Simulation summary

| Compound | Symmetry | System | measured | Functional | Remark | Result |
|---|---|---|---|---|---|---|
| trigonal Pt$_{3}$Se$_{4}$Te$_{2}$ | P3m1 | at p = 2 GPa | - | HSE06+D3(BJ) | - | calculated band gap 0.00 eV |
| orthorhombic VCsOF$_{4}$ | Pnma | - | - | r2SCAN meta-GGA | - | distance to the next valence band 0.00 eV |
| Si(110)/AlSb(110) | - | - | - | r2SCAN+rVV10 | - | work of separation 1.71 J/m²; shortest distance across 2.40 Å; interface dipole 0.439 eV |
| orthorhombic lithium gallium sulfide LiGaS$_{2}$ | Pna2$_{1}$ | p-type transport | - | r2SCAN + SOC | - | highest power factor over relaxation time (with a coefficient of at least 100 microvolt per K, 300 K) 8.2 ×10¹⁰ W/(m K² s) |
| hexagonal lithium cobalt oxide Li$_{8}$CoO$_{6}$ | P6$_{3}$cm | - | - | r2SCAN+U | - | rms displacement along one axis at 0 K (Li) 0.080 Å; rms displacement along one axis at 0 K (Co) 0.038 Å; rms displacement along one axis at 0 K (O) 0.058 Å |
| Zr3Ni3Sb4 | I-43d | - | - | r2SCAN meta-GGA | - | energy above hull 16 meV/atom; cohesive energy 4.84 eV/atom; density 8.28 g/cm³; formation energy with spin-orbit coupling -0.714 eV/atom |
| ScAlO3 perovskite | Pnma | Zr on Sc's site | - | r2SCAN with HSE06 band edges | further charges may be stable | emission width at 300 K (hole capture at charge 0) 0.62 eV |
| triclinic Ta$_{2}$Co$_{2}$LaSr$_{3}$O$_{12}$ | P1 | - | - | r2SCAN+U | - | formation energy -2.98 eV/atom |
| monoclinic TiMg$_{2}$GeO$_{6}$ | C2/m | - | - | MACE-MPA-0 (machine-learned potential) | - | volume 9.7 Å³/atom |
| cubic V-Cr-Ru-Al compound VCrRuAl | F$\bar{4}$3m | - | - | HSE06 hybrid DFT | - | calculated band gap 0.00 eV |
| monoclinic thallium silver gallium oxide TlAg$_{7}$Ga$_{8}$O$_{16}$ | C2/m | - | - | r2SCANh | - | magnetic moment 0.00 μB/atom |
| tetragonal Ca$_{2}$Sr$_{2}$Sb$_{2}$O | I4/mmm | - | - | HSE06 hybrid DFT | - | calculated band gap 1.45 eV |
| ScCo2Ga3 | P6/mmm | - | - | r2SCAN meta-GGA | - | permittivity at 633 nm (ε1) -0.81; permittivity at 633 nm (ε2) 18 |
| TiPoO4 | Pnna | - | - | r2SCANh | - | calculated least direct gap 3.72 eV; calculated band gap with spin-orbit coupling 3.03 eV; density 7.34 g/cm³; energy above competing phases 29 meV/atom |
| rhombohedral Pd-Pt-Al compound PdPt$_{3}$Al$_{4}$ | R3 | - | - | r2SCAN meta-GGA | - | mean Bader charge (Pd) -1.46 e; mean Bader charge (Pt) -2.32 e; mean Bader charge (Al) 2.11 e |
| monoclinic magnesium cadmium telluride Mg$_{2}$CdTe$_{3}$ | Cc | (010)-oriented surface, 6.8 Å thick layer | - | HISS | - | surface ionization energy 6.40 eV |
| tetragonal Nb-Co-Ru compound NbCoRu$_{2}$ | P4/mmm | - | - | r2SCAN + SOC | - | magnetic anisotropy constant 0.34 MJ/m³; magnetic anisotropy energy 0.12 meV per magnetic atom |
| rhombohedral Sc-Pd-Zn compound ScPd$_{2}$Zn$_{9}$ | R$\bar{3}$m | - | - | r2SCAN meta-GGA | - | states at the Fermi level per eV per atom of its element (Sc 3d) 0.70; states at the Fermi level per eV per atom of its element (Pd 4d) 0.22; states at the Fermi level per eV per atom of its element (Zn 3d) 0.006 |
| BaCuAl | P4/nmm | - | - | r2SCAN+rVV10 | - | site moments (Ba) 0.05 μB |
| TaRu3 | P63/mmc | - | - | r2SCAN meta-GGA | - | bulk modulus 296 GPa |
| orthorhombic Cs-Na-In-Bi compound Cs$_{2}$NaInBi$_{2}$ | Ibam | - | - | r2SCAN shifted to the HSE06 gap + SOC | - | calculated onset above band gap 0.26 eV; onset of direct absorption at 10 per μm 1.37 eV; direct absorption at 589 nm 21 per μm; efficiency of an ideal solar cell 0.5 μm thick by direct absorption 4.3 % |
| Cu2AuTe6 | P-31m | lattice fixed to that of Pd2AuTe6 | - | r2SCAN meta-GGA | - | density of states within about 0.2 eV of the Fermi level 0.518 states/eV per atom |
| rhombohedral calcium palladium germanide Ca$_{2}$Pd$_{3}$Ge | R$\bar{3}$m | electron carriers | - | r2SCAN + SOC | The undoped crystal's own electrons and holes change the coefficient by 10 μV/K or more up to 10²¹ per cm³ at 300 K, up to 10²¹ at 600 K and up to 10²¹ at 900 K, and the second set's often at heavier doping and lower temperature too. Those values hang on the overlap, and on giving electrons and holes the same relaxation time | Seebeck coefficient at 600 K (doping 1e+18 per cm³) -13 μV/K; Seebeck coefficient at 600 K (doping 1e+19 per cm³) -13 μV/K; Seebeck coefficient at 600 K (doping 1e+20 per cm³) -14 μV/K; Seebeck coefficient at 600 K (doping 1e+21 per cm³) -15 μV/K |
| rhombohedral scandium sulfide Sc$_{3}$S$_{2}$ | R$\bar{3}$m | - | - | r2SCAN meta-GGA | - | magnetic moment 0.17 μB/atom |
| orthorhombic Ba-Sr compound Ba$_{5}$Sr$_{7}$ | Pmm2 | - | - | r2SCAN meta-GGA | - | electrons outside the atoms per formula unit 0.62 |
| rhombohedral AlScCO | R$\bar{3}$m | p-type transport | - | HSE06 + SOC | - | Seebeck coefficient at 300 K (doping 1e+18 per cm³) 546 μV/K; Seebeck coefficient at 300 K (doping 1e+19 per cm³) 349 μV/K; Seebeck coefficient at 300 K (doping 1e+20 per cm³) 156 μV/K; Seebeck coefficient at 300 K (doping 1e+21 per cm³) 23 μV/K |
| tetragonal Rh-Ni compound RhNi$_{4}$ | I4/mmm | - | - | DFT (PBEsol) | - | density of states within about 0.2 eV of the Fermi level 1.633 states/eV per atom; spin polarisation near the Fermi level -53.01 %; largest spin moment on one atom 0.665 μB; orbital moment of the most magnetic element 0.051 μB |
| LaFeO3 | Imma | - | LaFeO3 (Pnma): formation enthalpy = -1374 kJ/mol (298 K) | r2SCAN+U | - | formation energy -2.84 eV/atom |
| monoclinic Sc-Au-Zn compound Sc$_{3}$Au$_{4}$Zn$_{2}$ | C2/m | - | - | r2SCAN meta-GGA | - | colour CIELAB (L*) 76; colour CIELAB (a*) 0.00; colour CIELAB (b*) 4; colour CIELAB (C*) 4 |
| hexagonal AlHf$_{4}$C$_{2}$Te | P$\bar{6}$m2 | (11$\bar{2}$0)-oriented surface, 6.7 Å thick layer | - | r2SCAN meta-GGA | - | surface energy 1.86 J/m2 |
| tetragonal ordered Mg$_{0.5}$Zn$_{0.5}$Zr | P4mm | - | - | r2SCAN meta-GGA | - | field gradient Vzz (Mg) -0.55 ×10²¹ V/m²; field gradient's asymmetry (Mg) 0.00; quadrupole coupling size (Mg) 2.66 MHz; highest NQR line (Mg) 0.798 MHz; field gradient Vzz (Zn) -0.71 ×10²¹ V/m²; field gradient's asymmetry (Zn) 0.00 |
| monoclinic Ca-Ru-Al compound CaRuAl$_{11}$ | C2/m | - | - | r2SCAN meta-GGA | - | mean Bader charge (Ca) 1.33 e; mean Bader charge (Ru) -4.52 e; mean Bader charge (Al) 0.29 e |